We ran DFT (r2SCAN) on pyrite-type gold diantimonide and found that its density is 9.58 g/cm³, its energy above competing phases is -60 meV/atom, its cohesive energy is 2.90 eV/atom and its states at Fermi level is 0.42 per eV per atom. Measurements on it find a density of 9.89 g/cm³ (pyrite type, X-ray density). We ran DFT (PBEsol) on Ti2VCN2 (space group P3m1) and found that its bulk modulus is 303 GPa. We ran a calculation of effective masses (r2SCAN on HSE06's structure, without spin-orbit coupling) on AgS2Y (space group I41/amd) and found that its hole mass in the lightest direction is 0.43 mₑ, its hole mass in the heaviest direction is 3.13 mₑ, its holes' distance to the next band at their edge is 0.00 eV, its electrons' least distance to the next band, among the states near their edge is 0.39 eV and its holes' least distance to the next band, among the states near their edge is 0.00 eV. We ran PBE+D3(BJ) on a sheet of 3R-NbSe2 (space group R3m) (3 layers) and found that its cleavage energy is 0.62 J/m2. When Al5B20Sc2Y3 (space group Cmmm) is calculated with PBEsol, Reuss's bound at 300 K, the Reuss bulk modulus at 300 K by PBEsol is 175.3 GPa. When AlCdGaTe4 (space group I-4) is calculated with hybrid DFT (HSE06), the volume is 32.9 Å³/atom. We ran optB86b-vdW on germanium selenide (space group Pmmn) and found that its density is 5.59 g/cm³ and its energy above competing phases is 10 meV/atom. Experimentally, GeSe (orthorhombic, Pnma) has a density of 5.6 g/cm³ (298 K). When tetragonal SrHfO3 (space group I4/mcm) is calculated with PBE0, the computed least direct gap is 6.55 eV, the density is 7.62 g/cm³ and the energy above competing phases is 8 meV/atom. Experiment gives SrHfO3 (Pnma) a band gap of 6.1 eV (film, spectroscopic ellipsometry). Experiment gives SrHfO3 (perovskite) a density of 7.74 g/cm³ (from unit-cell volume). When lutetium oxychloride (space group P4/nmm) is calculated with DFT (PBE), the density is 6.38 g/cm³, the energy above competing phases is 82 meV/atom and the cohesive energy is 5.88 eV/atom. When Ni7Pd (space group P4/mmm) is calculated with DFT (r2SCAN), the density is 9.65 g/cm³, the energy above competing phases is 28 meV/atom, the cohesive energy is 4.56 eV/atom and the states at Fermi level is 1.21 per eV per atom. When HgO2Pt (space group P21/c) ([010] axis strained uniaxially by -2%) is calculated with DFT (PBEsol), the computed smallest direct gap is 0.919 eV. We ran DFT (r2SCAN) on CaHg3 (space group Pm-3m) and found that its width of the hyperbolic range of photon energy is 0.00 eV, its chroma C* is 2, its lightness L* is 88, its redness a* is 1, its yellowness b* is -1 and its least plasma energy over polarisations is 6.79 eV. When BrCl3Cs2Mg (space group Pnma) is calculated with DFT (r2SCAN), the net magnetic moment is 0.00 μB/atom. We ran DFT (r2SCAN) on Hf2O6Pt (space group P42/mnm) and found that its computed band gap is 1.54 eV. We ran DFT (r2SCAN) on AgBr6CeCs2 (space group Fm-3m) and found that its largest atomic moment is 1.01 μB, its magnetisation is 0.03 T and its lead of parallel spins over the best other order is 0.0 meV per magnetic atom. We ran hybrid DFT (HSE06) on alpha-bismuth monobromide and found that its computed least direct gap is 1.01 eV. In the lab, it shows a band gap of 0.26 eV (4.2 K, scanning tunnelling spectroscopy away from step edges). When zinc-blende boron nitride (-3% (110) biaxial strain) is calculated with GLLB-SC, the mean electron effective mass is 0.39 m_e. We ran r2SCAN+rVV10 on TlHgBr3 (space group Pnma) and found that its net magnetic moment is 0.00 μB/atom. We ran an independent-particle absorption spectrum (r2SCAN+rVV10, shifted to HSE06's gap) on Cl2I2Ta (space group Immm) and found that its birefringence at 589 nm is 0.315, its refractive index at 589 nm is 2.63 and its computed height of the onset of absorption above the band gap is 0.61 eV. When sodium triborate (space group P21/c) is calculated with r2SCAN+rVV10, the bulk modulus is 55 GPa. When CrInS3 (space group R3c) is calculated with DFT (r2SCAN), the mean electron effective mass is 0.79 m_e. We ran DFT (r2SCAN) on Ba2Pb2BiO8 (space group C2/m) and found that its net magnetic moment is 0.00 μB/atom. We ran DFT (r2SCAN) on AcLiO4Pb (space group P4/nmm) and found that its density is 7.95 g/cm³, its energy above competing phases is 73 meV/atom and its cohesive energy is 4.92 eV/atom. We ran DFT (r2SCAN) on Al2GeNi2 (space group P-3m1) and found that its density is 6.00 g/cm³, its cohesive energy is 4.54 eV/atom and its states at Fermi level is 0.244 per eV per atom. We ran HSE06@PBE on cooperite (platinum(II) sulfide) (pressure: 7.5 GPa) and found that its computed band gap is 1.48 eV. Experiment gives PtS (P42/mmc) at ambient pressure an optical gap of 0.8 eV (300 K, direct). When MnCoAs (space group P-62m) is calculated with DFT (r2SCAN), the volume is 13.2 Å³/atom. When O6Se2Ti (space group P21) is calculated with hybrid DFT (HSE06), the computed band gap is 4.17 eV. We ran DFT (r2SCAN) on Al2Re4Ru (space group I4/mmm) and found that its formation energy is -0.28 eV/atom. When BiClO5Te2 (space group P4/mmm) is calculated with r2SCAN+rVV10, the volume is 14.5 Å³/atom. When ordered W0.75Mo0.25Si2 (space group P2/m) is calculated with DFT (r2SCAN), the formation energy is -0.34 eV/atom. When La2MgO4 (space group Cmce) is calculated with the RPA on the volume (on PBEsol's orbitals), the volume by the RPA is 13.68 Å³ per atom. When ordered Na0.25Li1.75Se (space group P-43m) is calculated with WC, the hole mass (harmonic mean over directions) is 0.615 m_e.